We ran B3LYP on α-GeTe (R3m) and found that its calculated band gap is 1.13 eV. When GeTe (R3m) is measured, the optical gap is 0.5 eV.

When ZrBeP (No. 194) (spin polarisation off) is calculated with r2SCAN meta-GGA, the volume is 13.7 Å³/atom.

We ran DFT (PBEsol) on ordered SnZr0.5Ti0.5O3 (No. 25) (remark: doubtful) and found that its hole mass (harmonic mean over directions) is 0.471 m_e.

When Ta2B2O7(C2O4) (No. 8) is calculated with r2SCAN+rVV10, the lowest optical vibration is 46 cm⁻¹, the highest vibration at Γ, with the longitudinal shift is 1788 cm⁻¹, the total width of the hyperbolic ranges is 781 cm⁻¹ and the lowest polar vibration is 53 cm⁻¹.

We ran r2SCAN meta-GGA on ScH3 (No. 225) and found that its volume is 6.7 Å³/atom.

When NbSiC2 (No. 115) is calculated with DFT (PBEsol), the lowest optical phonon at the zone centre (negative if imaginary) is 190.4 cm⁻¹.

When calcite-type InBO3 (No. 167) is calculated with HSE06 hybrid DFT, the calculated band gap is 4.79 eV. As measured, InBO3 (R-3c) has a band gap of 5.3 eV (calcite type, powder).

We ran r2SCAN meta-GGA on BaRu2O6 (P-31m) and found that its density is 5.38 g/cm³, its energy above competing phases is -38 meV/atom and its cohesive energy is 5.19 eV/atom.

We ran rev-vdW-DF2 on TiTaW2 (No. 35) and found that its density of states within about 0.2 eV of the Fermi level is 1.133 states/eV per atom and its mean Fermi velocity is 3.640 10⁵ m/s.

When the point defect Si_Ga (site 2 of 3) in ordered In0.5Ga0.5N (No. 8) (on 1 of 9 sublattice sites) is calculated with PBEsol+D3(BJ) (remark: doubtful: it includes the strain energy of another functional's geometry), the substitution energy is -0.69 eV.

When Ba5PdAlPb (No. 69) is calculated with r2SCAN meta-GGA, the density is 5.23 g/cm³, the cohesive energy is 3.05 eV/atom and the states at Fermi level is 0.70 per eV per atom.

We ran DFT (PBE) on cristobalite-like GeSe2 (No. 122) and found that its calculated band gap is 1.41 eV. Measurements on GeSe2 (amorphous) find an optical gap of 2.1 eV (298 K).

When HfSSe (P3m1) (+3% biaxial strain in the (0001) plane) is calculated with r2SCAN meta-GGA, the calculated smallest direct gap is 1.503 eV.

When Li3VO4 (No. 63) is calculated with HSE06 hybrid DFT, the calculated band gap is 5.63 eV. When Li3VO4 (Pmn21) is measured, the optical gap is 3.87 eV (single crystal, UV-visible transmission edge).

We ran DFT (PBE) on RuCoSi2 (P4/mmm) (on the lattice of RuCoAl2) and found that its bulk modulus is 160 GPa.

We ran r2SCAN+U on LiMn2Cl6 (No. 15) and found that its net moment is 1.00 μB/atom.